First-principles data

With SevenNet-l3i5 (machine-learned potential), we obtain for Pb$_{3}$SnS$_{4}$ (C2/m) (+0.75% biaxial strain in the (001) plane) a frequency of the lowest Γ-point optical mode (negative values denote imaginary frequencies) of -46.62 1/cm.
With r²SCAN, we obtain for Li$_{5}$NbO$_{5}$ (C2/m) a frequency of the lowest Γ-point optical mode (negative values denote imaginary frequencies) of 19.83 1/cm.
With r²SCAN, we obtain for Mg$_{3}$CuAl$_{3}$Si$_{2}$ (P-62m) a DOS at E$_{F}$ of 0.29 per eV per atom.
Calculations on SrAg$_{2}$SiSe$_{2}$S$_{2}$ (C2) with r²SCAN yield an electron effective mass m$_{e}$* at 5° from c of 0.18 m0, a m$_{e}$*[010] of 0.28 m0 and a m$_{n}$* at 5° to the bc-plane normal of 0.43 m0.
Calculations on WOF3 (P212121) (at 300 K) with r²SCAN+U yield a κ$_{ph}$ of 2.4 W m⁻¹ K⁻¹, a lattice thermal conductivity without isotope scattering of 2.4 W m⁻¹ K⁻¹, a lattice thermal conductivity κ$_{L}$ for 100 nm grains of 1.9 W m⁻¹ K⁻¹, a thermal diffusivity α (lattice only) of 0.97 mm²/s, a volumetric heat capacity at constant volume of 2.51 MJ/(m³ K) and an anharmonic linewidth/frequency (heat-capacity-weighted, %) of 2.4.
With r²SCAN+rVV10, we obtain for SrAgSbTe3 (P21/m) an EFG V$_{zz}$ (Ag) of 3.28 ×10²¹ V/m², an Ag-site field-gradient asymmetry parameter of 0.06, an EFG V$_{zz}$ (Sr) of 2.59 ×10²¹ V/m², a Sr-site field-gradient asymmetry parameter of 0.12, a modulus of the strontium nuclear quadrupole coupling e²Qq/h of 19.1 MHz and a maximum strontium nuclear quadrupole resonance (NQR) frequency of 3.18 MHz.
With r²SCAN+U, we obtain for Ra$_{2}$MgNpO$_{6}$ (Fm-3m) an atomic volume of 15.2 Å³/atom.
Calculations on LiAg$_{5}$Br$_{8}$ (I-4) with r²SCAN+rVV10 yield an EFG V$_{zz}$ (Li) of 0.10 ×10²¹ V/m², a Li-site field-gradient asymmetry parameter of 0.00, a modulus of the lithium nuclear quadrupole coupling e²Qq/h of 0.099 MHz and a maximum lithium nuclear quadrupole resonance (NQR) frequency of 0.050 MHz.
Calculations on Y$_{3}$Cu$_{2}$PdIn$_{3}$ (P-62m) with r²SCAN (remark: doubtful) yield a mixing enthalpy with respect to P-62m YCuIn and P-62m YPdIn of 15.36 meV atom⁻¹.
With r²SCAN+rVV10, we obtain for Bi$_{7}$Sb$_{3}$ (R3m) an E$_{form}$ of 0.00 eV per atom.
With r²SCAN, we obtain for CuAlTeSe (I2$_{1}$2$_{1}$2$_{1}$) (remark: signs depend on the cell's orientation) a SHG coefficient d$_{14}$ of 10.6 pm/V.
With MACE-MPA-0 (machine-learned potential), we obtain for InGaP$_{2}$ (P3m1) (remark: without LO-TO splitting) a highest phonon wavenumber at q = 0 (without LO–TO splitting) of 338 1/cm. Experimentally, InGaP2 (alloy, F-43m) has a highest zone-centre phonon of 372 cm⁻¹ (infrared transmission).
Calculations on Mn$_{2}$SbBi (R-3m) with PET-OMat-S (machine-learned potential) yield a Voigt–Reuss–Hill shear modulus of 15.76 GPa, an E$_{Hill}$ of 43.65 GPa, a single-crystal elastic constant C11 of 85.20 GPa, a single-crystal elastic constant C12 of 46.64 GPa, a single-crystal elastic constant C13 of 58.28 GPa and a single-crystal elastic constant C33 of 74.61 GPa.
With r²SCAN, we obtain for Na$_{2}$Ba$_{4}$Mo$_{2}$O$_{11}$ (Amm2) a distance to the convex hull of 0.0 meV atom⁻¹, a cohesive energy (E$_{coh}$) of 5.45 eV per atom and a mass density of 5.42 g/cm^3.
Calculations on Sr3Co2O6 (C2/m) with r²SCAN+U yield a Co 3d orbital occupancy per atom of 6.9, a centre of gravity of the occupied Co 3d states with respect to the top of the valence band of -4.72 eV, an O 2p orbital occupancy per atom of 5.2 and a centre of gravity of the occupied O 2p states with respect to the top of the valence band of -2.39 eV.
With r²SCAN+SOC, we obtain for La2AuP2O (C2/m) (remark: The undoped crystal's own electrons and holes change the coefficient by 10 μV/K or more up to 10¹⁹ per cm³ at 300 K, up to 10²⁰ at 600 K and up to 10²⁰ at 900 K, and the second set's often at heavier doping and lower temperature too. Those values, of which some even have their sign reversed, hang on the gap, and on giving electrons and holes the same relaxation time. r2SCAN usually makes a gap too narrow. HSE06 gives these bands a gap of 0.18 eV) a σ/τ (no doping, third principal direction, T = 300 K) of 0.61 ×10¹⁸ per Ω m s, a σ/τ (no doping, third principal direction, T = 600 K) of 1.9 ×10¹⁸ per Ω m s and a σ/τ (no doping, third principal direction, T = 900 K) of 3.2 ×10¹⁸ per Ω m s.
Calculations on amorphous Si52Al37B11 oxynitride with 52% N with r²SCAN (remark: a learned potential made the glass) yield a static k value of 8.062.
With r²SCAN, we obtain for silver at the magnesium position (Ag$_{Mg}$) in cubic MgO$_{2}$ (1 in 16) an a of 4.865 angstrom, a ⟨d$_{NN}$⟩ (dopant site, 6-fold coordination) of 2.255 angstrom and a ΔV$_{atom}$/V$_{atom}$ of 1.921 %.
Calculations on TlCuPuSe$_{3}$ (Cmcm) with r²SCAN+rVV10 yield a distance to the convex hull of 0.0 meV atom⁻¹, a cohesive energy (E$_{coh}$) of 4.09 eV per atom, a mass density of 8.09 g/cm^3 and a SOC-corrected formation energy of -1.023 eV per atom.
With r²SCAN, we obtain for NaBa$_{3}$Nd$_{3}$Si$_{6}$O$_{20}$ (Ama2) (remark: 4f levels left out) a distance to the convex hull of 1 meV atom⁻¹ and a mass density of 4.47 g/cm^3.
With evGW0@r²SCAN, we obtain for Zn3SSe2 (Cc) a theoretical bandgap energy of 3.06 eV.
Calculations on InHfTi$_{2}$N$_{4}$ (P2/m) (+4.5% shear strain between [001] and [010]) with GGA-PBEsol yield an electronic density of states near the Fermi level (within about 0.2 eV) of 0.464 states/eV per atom, an E(ε) − E(0) of 9.864 meV atom⁻¹ and a σ$_{shear}$ of 6.522 GPa.
Calculations on NaLi$_{2}$Nb$_{3}$N$_{6}$ (C2/m) with r²SCAN yield an atomic volume of 11.0 Å³/atom.
Calculations on the 119Sn nuclear gamma resonance (NGR) spectrum of CuSnSbSe$_{3}$ (P2$_{1}$/m) with r²SCAN+rVV10 yield a Sn isomer shift relative to CaSnO$_{3}$ or SnO$_{2}$ of 3.68 mm/s, a Sn Mössbauer ΔE$_{Q}$ of -0.34 mm/s, an EFG V$_{zz}$ (Sn) of 4.09 ×10²¹ V/m² and a Sn-site field-gradient asymmetry parameter of 0.02.